Calculated properties

## Ti$_{32}$C$_{24}$N$_8$Cl [Cm, no. 8], non-spin-polarized
r2SCAN results
density: 4.99 g/cm³
cohesive energy: 6.89 eV/atom
states at Fermi level: 0.25 per eV per atom

## Y-Co-In compound YCoIn$_5$ [P4/mmm, no. 123]
r2SCAN results
lattice constant a: 4.550 Å
lattice constant c: 7.454 Å
density: 7.770 g/cm³
mean distance to the nearest neighbour: 2.840 Å
lab value: a = 4.551, c = 7.433 Å

## SnBe$_2$GeP$_4$ [P222$_1$, no. 17]
r2SCAN results
lattice thermal conductivity along a at 300 K by the Boltzmann equation in r2SCAN: 37.57 W/(m K)
lattice thermal conductivity along b at 300 K by the Boltzmann equation in r2SCAN: 31.85 W/(m K)
lattice thermal conductivity along c at 300 K by the Boltzmann equation in r2SCAN: 36.76 W/(m K)
free path beyond which half of the heat is carried at 300 K by the Boltzmann equation in r2SCAN: 436.9 nm
mean lattice thermal conductivity with one isotope of each element at 300 K by the Boltzmann equation in r2SCAN: 41.79 W/(m K)
share of the heat-carrying phonons' scattering that is by four-phonon collisions at 300 K by the Boltzmann equation in r2SCAN: 5.4 %

## NaO$_4$I [C2/c, no. 15]
HSE06 results
computed smallest direct gap: 3.890 eV

## Ta-W compound TaW [P$\bar{1}$, no. 2]
r2SCAN results
resistivity times mean free path along worst axis: 10.1 ×10⁻¹⁶ Ω m²

## barium bismuth tantalum sulfide Ba$_2$BiTaS$_6$ [C2/m, no. 12]
r2SCAN+rVV10 results
energy above hull: 82 meV/atom
cohesive energy: 4.87 eV/atom
density: 5.50 g/cm³
formation energy with spin-orbit coupling: -1.453 eV/atom

## lead tin selenide PbSn$_4$Se$_5$ [R$\bar{3}$m, no. 166]
PBEsol results
formation energy: -0.47 eV/atom

## iridium zinc boride IrZnB [P2$_1$/m, no. 11]
r2SCAN results
unscreened plasma energy of free electrons: 3.87 eV
least unscreened plasma energy over polarisations: 2.82 eV
lowest plasmon: 21.47 eV
sunlight absorbed by an opaque piece: 53 %
daylight through a 10 nm film: 23 %
width of hyperbolic range: 0.01 eV

## Zn$_3$P$_2$S$_8$ [P$\bar{4}$n2, no. 118], native S interstitial ($\mathrm{S_{i}}$)
r2SCAN with HSE06 band edges results
remark: further charges may be stable
zero phonon line (electron capture at charge +2): 2.88 eV
relaxation energy (electron capture at charge +2): 1.44 eV
mean phonon energy (electron capture at charge +2): 29 meV
classical barrier to nonradiative capture (electron capture at charge +2): 0.36 eV
emission peak if radiative (electron capture at charge +2): 1.44 eV
emission width at 300 K (electron capture at charge +2): 0.68 eV

## Al$_3$GaP$_3$Sb [Cm, no. 8], -1% [010] uniaxial strain
PET-OMat-S (machine-learned potential) results
energy relative to the unstrained cell: 0.757 meV/atom
uniaxial stress, positive in tension: -1.070 GPa

## ScCd$_2$SbO$_6$ [R3, no. 146]
r2SCAN shifted to the HSE06 gap results
refractive index at long wavelengths: 2.01
electronic permittivity: 4.04
refractive index at 589 nm: 2.05
birefringence at long wavelengths: 0.041
birefringence at 589 nm: 0.043
Abbe number: 33

## TiZr$_3$Sb$_2$As$_2$ [P3m1, no. 156], neutral antisite Ti on the Sb sublattice ($\mathrm{Ti_{Sb}}$) (next to 3 Ti and 3 Zr), simulation box of 32 atoms
r2SCAN results
density of states within about 0.4 eV of the Fermi level: 0.585 states/eV per atom

## Mo2Ni6Cu [P42/mnm]
r2SCAN results
reflectance (450 nm): 67 %
reflectance (550 nm): 65 %
reflectance (633 nm): 62 %
reflectance (650 nm): 62 %

## Zn$_2$MgSe$_2$Te [P2$_1$, no. 4]
HSE06@PBE results
computed widest gap near the Fermi level: 1.927 eV
computed gap between filled and empty levels: 1.927 eV

## Ca2Ta2O7 [Fd-3m]
r2SCAN results
mean Bader basin volume (Ca): 12.2 Å³
mean Bader basin volume (Ta): 8.8 Å³
mean Bader basin volume (O): 14.3 Å³

## radium tungsten fluoride RaWF$_6$ [C2/m, no. 12]
r2SCAN+U shifted to the HSE06 gap results
computed onset above band gap: 3.49 eV
onset of direct absorption at 10 per μm: 6.66 eV
direct absorption at 589 nm: 0.00 per μm
efficiency of an ideal solar cell 0.5 μm thick by direct absorption: 1.1 %